Simulation summary

With r²SCAN, we obtain for IrNi2Cr [I-4m2] a heat of formation of -0.08 eV/atom.

With r²SCAN+U, we obtain for RhNi3Li2O8 [C2/m] a heat of formation of -1.26 eV/atom.

With r²SCAN, we obtain for TiGeO4 [Cmmm] (remark: the crystal is unstable) an O2 release energy of 5.36 eV per molecule.

With r²SCAN, we obtain for LaSeF [P-6m2] a highest polar longitudinal optical phonon frequency of 373 cm^-1.

Calculations on ZrRuSi [Pnma] with PET-MAD-S 1.6 (machine-learned potential) yield a volume of 16.1 Å3/atom. In experiments on ZrRuSi (P-62m), the volume is 15.78 Å³/atom (diffraction).

With HSE, we obtain for MnFr3Cl5 [I4/mcm] a magnitude of the largest Mn magnetic moment within atomic spheres of 4.32 μB.

Calculations on CCl2F2 [Fdd2] with BSE on r²SCAN yield a C K-edge linear dichroism of 20.70 Mb and a Bethe-Salpeter exciton binding energy E_b of the first C 1s absorption peak of 5.4 eV.

Calculations on free carriers (electrons) in GaBiTeO6 [P312] with HSE06 with spin–orbit coupling yield a thermoelectric power (TEP) at 600 K with doping of 1e+18 per cubic centimetre of -556 μV/K, a thermoelectric power (TEP) at 600 K with doping of 1e+19 per cubic centimetre of -360 μV/K, a thermoelectric power (TEP) at 600 K with doping of 1e+20 per cubic centimetre of -184 μV/K and a thermoelectric power (TEP) at 600 K with doping of 1e+21 per cubic centimetre of -66 μV/K.

Calculations on CaLaIrCu [Amm2] with r²SCAN yield a 3d-projected electron count per Cu site in the occupied bands of 9.8 and a copper 3d band centre (filled states only, Fermi level at zero) of -3.13 eV.

Calculations on the (100) face of GeTe [Pnma] (Ge-terminated, with Te beneath, from the bulk band edges) with HSE yield a conduction band minimum below the vacuum level of 3.94 eV. In the lab, GeTe (R3m) shows a surface electron affinity of 4.2 eV (2e+20 carriers per cm³, from Al-Al2O3-GeTe junction, tunnelling).

Calculations on C6H6S6 [P21/c] with r²SCAN+rVV10 yield a C44 of 8.3 GPa, a C55 of 2.6 GPa, a C66 of 11.2 GPa, a C15 of 1.0 GPa, a C25 of -0.8 GPa and a C35 of 1.5 GPa.

With r²SCAN+rVV10, we obtain for a-As19Se81 (remark: a learned potential made the glass) an electronic contribution to the dielectric constant of 8.05 and an ε_s of 11.1.